At the DFT-PBEsol level, beta-barium fluorozirconate ((001) biaxial strain, ε = -1.5%) shows a volume of 14.7 Å³/atom. Experiment gives unstrained BaZrF6 (Cmme) a volume of 15.02 Å³/atom (293 K, diffraction). According to DFT-HSE06, MgBe3O4 (#1) has a volume of 7.7 Å³/atom. According to DFT-r2SCAN, Cs2RhAgH6 (P-3m1) has a volume of 18.1 Å³/atom. At the r2SCAN+rVV10 level, Cs2Nd2PaSe6 (#12) shows a volume of 36.5 Å³/atom. At the r2SCAN+rVV10 level, NaSbF6 (sodium hexafluoroantimonate(V)) (#148) shows a volume of 14.0 Å³/atom. When NaSbF6 (Fm-3m) is measured, the volume is 17.13 Å³/atom (diffraction). At the DFT-r2SCAN level, In5AsAlP7 (R3m) shows a volume of 24.5 Å³/atom. According to rMS-RPBEl, TaNi2B2 (I4/mmm) has a volume of 9.6 Å³/atom. According to revPBE+D3, Cr5Si3 (I4/mcm) has a volume of 11.2 Å³/atom. Measurements on Cr5Si3 (I4/mcm) find a volume of 12.18 Å³/atom (diffraction). According to r2SCAN+rVV10, TlPbSe2 (#59) has a volume of 27.9 Å³/atom. According to DFT-r2SCAN, SrTe (strontium monotelluride) (#194) has a volume of 38.2 Å³/atom. According to r2SCAN+SOC, Sc2AgGa (#123) has a volume of 19.3 Å³/atom. At the r2SCAN+U+rVV10 level, FeTaO4 (iron orthotantalate) (#13) shows a volume of 11.0 Å³/atom. At the DFT-HSE06 level, VCoSi2 (#129) shows a volume of 12.0 Å³/atom. At the DFT-r2SCAN level, GdZr2F11 (Ibam) shows a volume of 14.9 Å³/atom. At the DFT-HSE06 level, Ac4O3(O2)3 (#161) (spin polarization neglected) shows a volume of 17.4 Å³/atom. At the DFT-r2SCAN level, V2FeNi (P4/mmm) shows a volume of 12.5 Å³/atom. According to DFT-r2SCAN, Sc4MgRhIr2 (#166) has a volume of 17.5 Å³/atom. According to r2SCAN+rVV10, ordered Mg0.8Zn0.2Se (#160) has a volume of 25.3 Å³/atom. According to HSE06+D3, GaH2P3O10·2H2O (#13) has a volume of 10.3 Å³/atom. At the DFT-r2SCAN level, Sc4SiTe2S (#10) shows a volume of 22.2 Å³/atom. According to SevenNet-0+D3(BJ) (machine-learned potential), La2Y3ScO9 (P3m1) has a volume of 14.0 Å³/atom. According to r2SCAN+rVV10, AgSn2SbSe4 (#10) has a volume of 24.9 Å³/atom. According to DFT-r2SCAN, Na2NbF7 (sodium heptafluoroniobate(V)) (#15) has a volume of 13.0 Å³/atom. According to DFT-r2SCAN, Ti2PdSn (#123) has a volume of 17.3 Å³/atom.